DFT results

Q: What does PBEsol give for cubic Ti2Sc2As3 (space group I2_13)?
A: The density ρ is 5.70 g/cm³ and the total density of states (TDOS) at E_F is 0.84 per eV per atom.

Q: What does r²SCAN give for NaLi4F5 (space group R-3m)?
A: The density ρ is 2.77 g/cm³, the energy relative to the most stable decomposition products is 28 meV per atom and the cohesive energy is 4.28 eV/atom.

Q: What does r2SCAN+U give for triclinic V2Au2F15 (space group P-1)?
A: The maximum local moment m_max is 0.49 μ_B, the magnetization is 0.00 T and the magnetic energy difference ΔE = E_other − E_FM (lowest-energy other order) is -21 meV per magnetic atom.

Q: What does r²SCAN give for trigonal Be3NiCo2 (space group P-3m1) (remark: the magnetic order is undecided)?
A: The maximum local moment m_max is 0.24 μ_B, the magnetization is 0.00 T, the magnitude of the spin polarization at the Fermi level is 0.0 % and the magnetic energy difference ΔE = E_other − E_FM (lowest-energy other order) is -1 meV per magnetic atom.

Q: What does SCAN give for hexagonal ZnKP (space group P-6m2) (same cell size and shape as KZnAs)?
A: The electron effective mass m* is 0.12 m0.

Q: What does r2SCAN+U give for CsCoCl3 (space group P63/mmc)?
A: The density ρ is 3.58 g/cm³ and the energy relative to the most stable decomposition products is -10 meV per atom.

Experiment gives unstrained LiF (Fm-3m) a volume of 8.17 Å³/atom (diffraction).
Task: estimate the PBE result for griceite (LiF) (uniaxial [001] strain of +1%).
Answer: volume per atom 8.6 Å3/atom

Q: What does rev-vdW-DF2 give for tetragonal PtI2Br2 (space group I4/mmm)?
A: The density ρ is 6.87 g/cm³, the energy relative to the most stable decomposition products is 198 meV per atom and the total density of states (TDOS) at E_F is 1.59 per eV per atom.

Task: estimate the PBEsol result for Ba2SnTiO6 (space group Fm-3m) (-3% uniaxial strain along [110], other dimensions held) (remark: doubtful).
Answer: hole effective mass m_h* harmonically averaged over directions 1.032 m0 and E_strain 12.71 meV per atom

Task: estimate the HSE06+D3 result for rhombohedral K2MgC2O6 (space group R-3m).
Answer: theoretical bandgap 6.25 eV

Q: What does r²SCAN give for CdZn2TeO6 (space group R3)?
A: The conduction-band density of states effective mass is 0.24 m0, the electron effective mass in the lightest direction is 0.24 m0, the largest principal value of the conduction-band effective mass tensor is 0.24 m0, the interband spacing to the next-higher band at the electron band edge is 3.75 eV, the DOS effective mass m_d* for holes is 5.48 m0 and the minimum eigenvalue of the hole effective-mass tensor is 2.48 m0.

Q: What does r²SCAN give for orthorhombic AuPb2SrO6 (space group Cmmm)?
A: The density ρ is 8.63 g/cm³, the energy relative to the most stable decomposition products is 30 meV per atom, the cohesive energy is 4.10 eV/atom and the total density of states (TDOS) at E_F is 0.14 per eV per atom.

Q: What does r²SCAN give for tetragonal SnSi5 (space group I-4m2) (ε_biax = -1.5% in the (001) plane)?
A: The E_strain is 5.044 meV per atom and the half-trace of the in-plane stress tensor (compression negative) is -2.468 GPa.

Q: What does r²SCAN give for orthorhombic HgZnMgTe3 (space group Imm2) (ε_biax = -1% in the (001) plane)?
A: The hole effective mass m_h* harmonically averaged over directions is 0.245 m0, the E_strain is 0.970 meV per atom and the half-trace of the in-plane stress tensor (compression negative) is -0.471 GPa.

Q: What does PBE give for monoclinic WK3P3 (space group C2/m)?
A: The density ρ is 2.95 g/cm³, the energy relative to the most stable decomposition products is 87 meV per atom and the cohesive energy is 3.42 eV/atom.

Task: estimate the r²SCAN result for Zr2RuN (space group P63/mmc).
Answer: electronic density of states near the Fermi level (within about 0.2 eV) 0.347 states/eV per atom, VRH shear modulus G 87.58 GPa, Hill Young's modulus E_H 229.0 GPa, elastic modulus C11 336.5 GPa, elastic modulus C12 111.1 GPa and elastic modulus C13 125.8 GPa

Q: What does r2SCAN+rVV10 give for the (01-12) rhombohedral UTeO6 surface (space group R-3)?
A: The surface ionisation potential from a semi-local functional is 8.92 eV and the surface electron affinity (semilocal DFT) is 6.83 eV.

Q: What does PBEsol give for VNbC (space group I-4m2)?
A: The lowest ω_opt(Γ) (< 0 if imaginary) is 180.6 1/cm.

Task: estimate the PBEsol result for tetragonal TiZrHfN3 (space group I4mm) (remark: without LO-TO splitting).
Answer: top zone-centre optical mode 628 1/cm

Task: estimate the HSE06 result for monoclinic Hg3GeF6 (space group P2/m).
Answer: theoretical bandgap 1.30 eV

Q: What does LDA give for rhombohedral Mg2SiGeO6 (space group R3) (+1.5% biaxial strain in (0001), no Poisson relaxation)?
A: The low-frequency dielectric constant is 10.3.

Q: What does r2SCAN+rVV10 give for monoclinic NbSiBr8 (space group C2/m)?
A: The E_f is -0.94 eV/atom.

Q: What does PBEsol give for tetragonal ordered Hf0.25Ti0.75C (space group P4/mmm)?
A: The electronic density of states near the Fermi level (within about 0.2 eV) is 0.152 states/eV per atom, the VRH shear modulus G is 187.0 GPa, the Hill Young's modulus E_H is 451.6 GPa, the elastic modulus C11 is 500.0 GPa, the elastic modulus C12 is 155.1 GPa and the elastic modulus C13 is 113.0 GPa.

Q: What does r²SCAN give for BaPdIn2 (space group Cmcm)?
A: The solar absorptance of a flat surface is 41 %, the LSPR quality factor −ε′/ε″ (λ = 633 nm) is 0.22, the reflectance R at λ = 633 nm is 52 %, the visible light transmission (VLT) at 10 nm film thickness is 33 %, the difference in %R between polarizations (λ = 633 nm) is 14 points and the mean interband contribution to Im ε between 800 and 2500 nm is 32.0.